## β-brass (CuZn)
DFT-r2SCAN results
daylight through a 10 nm film: 71 %
mean interband ε2 from 800 to 2500 nm: 0.04

## MnTiO3-II
DFT-HSE06 results
sizes of the largest moments within atomic spheres (Mn): 4.18 μB
expt.: ordered moment = 3.9 μB (for Mn, at 2 K, by neutron diffraction)

## cubic Rb4Mg3SnCl12 in Im-3m, no. 229, Mössbauer hyperfine parameters of 119Sn
r²SCAN+rVV10 results
isomer shift against CaSnO3 or SnO2 (Sn): 4.44 mm/s
quadrupole splitting (Sn): 0.00 mm/s

## monoclinic Sr2GeO4(1 1 0) in P2_1/m, no. 11, film thickness 7.9 Å
DFT-r2SCAN results
surface electron affinity: 1.03 eV

## amorphous In2O3, O vacancy, mean over sites
DFT-HSE06 results
remark: this method failed its lab check; a learned potential made the glass; often metastable
transition level above valence band (+2/0): 2.74 eV
transition level below conduction band (+2/0): -0.57 eV

## rhombohedral MgWF6 in R-3, no. 148
r²SCAN+U results
gap slope with pressure: 11.2 meV/GPa
computed gap slope with log volume: -0.19 eV
computed least direct gap slope with log volume: 0.06 eV
log moment slope with log volume: 0.00
hydrostatic bulk modulus: 17.1 GPa

## orthorhombic BaAl2Te2Se2 in Cccm, no. 66
r²SCAN with spin–orbit coupling results
valence spin splitting: 0.00 meV
valence spin splitting coefficient α: 0.00 eV Å
conduction spin splitting: 0.00 meV
conduction spin splitting coefficient α: 0.00 eV Å

## tetragonal CsRbCdCl4 in I4mm, no. 107
DFT-HSE06 results
computed least direct gap: 5.05 eV
computed band gap with spin-orbit coupling: 4.56 eV

## triclinic C22H42Si2 in P-1, no. 2
r²SCAN+rVV10 shifted to the HSE06 gap results
refractive index at 589 nm (at 41° from c): 1.61
refractive index at 589 nm (at 32° from a): 1.61
refractive index at 589 nm (at 47° from b): 1.91

## rhombohedral SrLa2Pt in R3m, no. 160
DFT-r2SCAN results
net spin moment (with spin-orbit coupling): 0.35 μB per formula unit

## orthorhombic Y3ScO4Br4 in Amm2, no. 38
DFT-HSE06 results
computed band gap: 5.24 eV

## grossite (CaAl4O7), hole trapped by its own lattice distortion
DFT-r2SCAN results
trapping energy: 0.94 eV
level above valence band: 2.52 eV
distortion energy: 1.58 eV